## Ca2OTe (P4/nmm)
PBEsol results
molar heat capacity at constant pressure and 300 K: 91.88 J/(mol K)
entropy at 298.15 K: 123.96 J/(mol K)
n_avg (long-wavelength limit, mean over directions): 2.434

## Sn7C (P-43m, cubic)
PBEsol results
molar heat capacity at constant pressure and 300 K: 189.60 J/(mol K)
entropy at 298.15 K: 332.32 J/(mol K)

## Ba2SrO3 (P-3m1, trigonal)
PBEsol results
molar heat capacity at constant pressure and 300 K: 142.56 J/(mol K)
entropy at 298.15 K: 202.32 J/(mol K)
n_avg (long-wavelength limit, mean over directions): 2.046
birefringence Δn (n_e − n_o): -0.001

## CuIn2 (Fm-3m)
PBEsol results
molar heat capacity at constant pressure and 300 K: 76.05 J/(mol K)
entropy at 298.15 K: 126.21 J/(mol K)

## SrAl2S4 (I422)
PBEsol results
molar heat capacity at constant pressure and 300 K: 154.00 J/(mol K)
entropy at 298.15 K: 193.06 J/(mol K)
n_avg (long-wavelength limit, mean over directions): 2.202
birefringence Δn (n_e − n_o): 0.122

## Sc2InAlN4 (R-3m, rhombohedral)
PBEsol results
molar heat capacity at constant pressure and 300 K: 155.60 J/(mol K)
entropy at 298.15 K: 135.12 J/(mol K)
n_avg (long-wavelength limit, mean over directions): 2.920
birefringence Δn (n_e − n_o): -0.041

## Ga4S4TeSe (Imm2, orthorhombic)
PET-OMAD-S (machine-learned potential) results
molar heat capacity at constant pressure and 300 K: 229.3 J/(mol K)
entropy at 298.15 K: 337.0 J/(mol K)

## RuSn (Pm-3m)
PBEsol results
molar heat capacity at constant pressure and 300 K: 48.58 J/(mol K)
entropy at 298.15 K: 68.10 J/(mol K)

## alpha-Sn (Fd-3m)
PBEsol results
molar heat capacity at constant pressure and 300 K: 24.24 J/(mol K)
entropy at 298.15 K: 44.13 J/(mol K)
lab value: heat capacity = 25.8 J/(mol K) (298.15 K, evaluated compilation), standard entropy = 44.8 J/(mol K) (gray, diamond, 298 K, third-law calorimetry)

## Ge4TeSe3 (R3m, rhombohedral)
PBEsol results
molar heat capacity at constant pressure and 300 K: 196.56 J/(mol K)
entropy at 298.15 K: 338.24 J/(mol K)

## AuGaS2 (R-3m)
PBEsol results
molar heat capacity at constant pressure and 300 K: 90.68 J/(mol K)
entropy at 298.15 K: 137.80 J/(mol K)
n_avg (long-wavelength limit, mean over directions): 3.081

## Ca2MgSe3 (P-3m1, trigonal)
PBEsol results
molar heat capacity at constant pressure and 300 K: 145.38 J/(mol K)
entropy at 298.15 K: 207.00 J/(mol K)
n_avg (long-wavelength limit, mean over directions): 2.476
birefringence Δn (n_e − n_o): 0.007

## AuAlSe2 (P42/m, tetragonal)
PBEsol results
molar heat capacity at constant pressure and 300 K: 92.72 J/(mol K)
entropy at 298.15 K: 162.72 J/(mol K)
n_avg (long-wavelength limit, mean over directions): 2.433
birefringence Δn (n_e − n_o): 0.087

## Cu3AuIn8 (Pm-3m, cubic)
PBEsol results
molar heat capacity at constant pressure and 300 K: 304.6 J/(mol K)
entropy at 298.15 K: 518.4 J/(mol K)

## HfRu2Ge (P4/mmm)
r2SCAN results
remark: doubtful: the result may have an error that comes from the set-up or the analysis
molar heat capacity at constant pressure and 300 K: 95.52 J/(mol K)
entropy at 298.15 K: 128.16 J/(mol K)

## CaAl2Te4 (I422, tetragonal)
PBEsol results
molar heat capacity at constant pressure and 300 K: 167.86 J/(mol K)
entropy at 298.15 K: 282.31 J/(mol K)
n_avg (long-wavelength limit, mean over directions): 2.999

## AlSiCN (P3m1)
PBEsol results
molar heat capacity at constant pressure and 300 K: 58.16 J/(mol K)
entropy at 298.15 K: 38.656 J/(mol K)
n_avg (long-wavelength limit, mean over directions): 2.416
birefringence Δn (n_e − n_o): 0.005

## Mg4CuAg3Sb4 (P-43m)
r2SCAN results
molar heat capacity at constant pressure and 300 K: 296.6 J/(mol K)
entropy at 298.15 K: 459.5 J/(mol K)

## KLiTe (P63/mmc, hexagonal)
PBEsol results
molar heat capacity at constant pressure and 300 K: 71.76 J/(mol K)
entropy at 298.15 K: 118.11 J/(mol K)
n_avg (long-wavelength limit, mean over directions): 2.121
birefringence Δn (n_e − n_o): -0.009